DFT results

Compound; Symmetry; System; Functional; Remark; Result; experimental value
elpasolite-type FeLiK2F6; Fm-3m, cubic; -; r2SCAN+U; -; calculated least direct gap 3.93 eV; -
wurtzite AlSb; P63mc, hexagonal; +0.75% biaxial strain in the (0001) plane; LDA; doubtful; static dielectric constant 13.0; unstrained AlSb (cubic, F-43m): static permittivity 11.21
2H-InCuO2; -; at 2 GPa; GGA-PBEsol; -; change in volume -1.529 %; -
hexagonal HfK2F6; P-62m, hexagonal; -; r²SCAN; -; magnetic moment 0.00 μB/atom; -
tetragonal GaIn2As2Sb; I-4m2, tetragonal; -; MACE-MPA-0 (machine-learned potential); -; formation energy -0.20 eV/atom; -
rock-salt PbSe; -; +2.4% uniaxial strain along [001]; PET-OMat-S (machine-learned potential); -; "energy relative to the unstrained cell 5.002 meV/atom; uniaxial stress, positive in tension 2.136 GPa"; -
AlB5N5P; Cm; +1.5% shear strain between [100] and [010]; PBE+D3(BJ); -; calculated band gap 0.00 eV; -
fcc Pt; -; at 6 GPa; GGA-PBE; -; volume 15.2 Å³/atom; Pt (Fm-3m) at ambient pressure: volume 15.08 Å³/atom (diffraction)